r2SCAN gives BiAu2Pb6Ag6Sb in Amm2 a calculated Eg of 0.0 eV.
PBEsol predicts that AgN2Cl2 in Pnma has a calculated Eg of 0.2 eV.
r²SCAN+D4 gives Ge2H6BrCl in Pmc2_1 a calculated Eg of 4.8 eV.
GW (G0W0 from PBEsol) gives HfPtSi in F-43m a calculated Eg of 1.7 eV.
HSE06+D3 gives Cs2Pt (caesium platinide) in P-3m1 a calculated Eg of 1.8 eV.
HSEsol predicts that CsInSnCl6 in P21 has a calculated Eg of 4.4 eV.
r²SCAN+D3(BJ) gives antifluorite dimagnesium silicide (-2.4% (001) biaxial strain) a calculated Eg of 0.3 eV. Measurements on unstrained Mg2Si (Fm-3m) find a band gap of 0.77 eV (extrapolated to 0 K).
an optimally tuned hybrid with spin-orbit coupling gives LuAgSe2 in R-3m a calculated Eg of 2.8 eV.